Calculated properties

r2SCAN predicts that SrCuMnSe$_{3}$ (strontium copper manganese selenide) in No. 11 has a volume scaling exponent of the magnetic moment of 0.41 and a B of 45.7 GPa. rev-vdW-DF2 predicts that strontium magnesium tetrafluoride in No. 4 has an E$_{form}$ of -3.87 eV atom⁻¹. r2SCAN and r2SCAN+rVV10 gives AuAl$_{5}$Te$_{8}$ (gold aluminum telluride) in No. 111 (remark: signs depend on the cell's orientation) an ionic contribution to the Pockels coefficient r$_{63}$ of 1.07 pm/V and an ionic contribution to the Pockels coefficient r$_{41}$ of 0.37 pm/V. r2SCAN+U gives MgV2O4 in C2/c an atomic volume of 10.6 Å^3/atom. As measured, MgV2O4 (Fd-3m) has a volume of 10.66 Å³/atom (diffraction).